{"formula": "Cs₃K₃Ge₄O", "sg": "P6₃mc", "case": "(101̄1) surface", "xc": "r²SCAN", "remark": "may be polar", "surface energy [J/m^2]": 0.29}
{"formula": "RbAuSe₂", "sg": "P4/mbm", "xc": "r²SCAN+rVV10", "mean atoms-in-molecules (AIM) charge on Rb [e]": 0.80, "mean atoms-in-molecules (AIM) charge on Au [e]": 0.11, "mean atoms-in-molecules (AIM) charge on Se [e]": -0.45}
{"formula": "La₄PtAsS₂", "sg": "P2/m", "xc": "r²SCAN+rVV10", "volume-normalised absorption cross-section of a small spherical particle in water over 400–700 nm [μm²/μm³]": 11, "volume-normalised absorption cross-section of a small spherical particle in water over 700–1350 nm [μm²/μm³]": 14}
{"formula": "Sr2Fe2OS2F2", "sg": "I4/mmm", "xc": "PBEsol", "lowest ω_opt(Γ) (< 0 if imaginary) [1/cm]": 73.44}
{"formula": "SrMg5Ge3", "sg": "Cmcm", "xc": "r²SCAN", "theoretical VBM–CBM gap [eV]": 0.00}
{"formula": "Ba₂GaSe₄", "sg": "P2₁/c", "xc": "HSE06", "theoretical VBM–CBM gap [eV]": 2.04, "experimental value": "band gap = 1.63 eV (UV/vis/NIR diffuse reflectance)"}
{"formula": "PrY₂H₆", "sg": "Immm", "xc": "r²SCANh", "remark": "the crystal is unstable", "H₂ release energy [eV per molecule]": 2.16}
{"formula": "NaLiBe₂As₂", "sg": "P4/nmm", "case": "temperature: 300", "xc": "r²SCAN", "lattice thermal conductivity along the c axis at room temperature (BTE, r2SCAN) [W m⁻¹ K⁻¹]": 2.27}
{"formula": "AgInGeS₄", "sg": "I4̄", "xc": "r²SCAN shifted to the HSE06 gap", "refractive index n (λ → ∞)": 2.44, "high-frequency dielectric constant": 5.95, "589 nm refractive index": 2.61, "static electronic birefringence": 0.044, "birefringence value (Δn) at λ = 589 nm": 0.047, "photon energy at which the direct absorption coefficient reaches 1 μm⁻¹ [eV]": 2.73}
{"formula": "SmScO3", "sg": "Ibca", "xc": "HSE06", "remark": "4f levels left out", "theoretical VBM–CBM gap [eV]": 5.14, "experimental value": "SmScO3 (Pnma): band gap = 5.55 eV (film, ellipsometry)"}
{"formula": "Rb₃BiTe₃", "sg": "P2₁3", "case": "temperature: 300", "xc": "Boltzmann equation in PET-MAD, on a structure that the potential relaxed and DFT didn't", "MLIP-BTE fraction of phonon thermal conductivity arising from intermode tunneling at room temperature [%]": 39.81, "fraction of the scattering of heat-carrying phonons arising from four-phonon (4ph) processes at room temperature in a Boltzmann transport calculation with a machine learning interatomic potential (MLIP) [%]": 8.9, "phonon mean-free-path at a normalised accumulated thermal conductivity of 0.5 at room temperature (Peierls–Boltzmann equation, ML interatomic potential) [nm]": 9.7, "a-axis lattice thermal conductivity at room temperature (BTE, machine-learned potential) [W m⁻¹ K⁻¹]": 0.20, "lattice thermal conductivity along the b axis at room temperature from the Boltzmann transport equation with a machine-learning potential [W m⁻¹ K⁻¹]": 0.20, "MLIP-based BTE lattice thermal conductivity along c at room temperature [W m⁻¹ K⁻¹]": 0.20}
{"formula": "La₃Rh₂Al₄", "sg": "C2/m", "xc": "r²SCAN", "theoretical VBM–CBM gap [eV]": 0.00}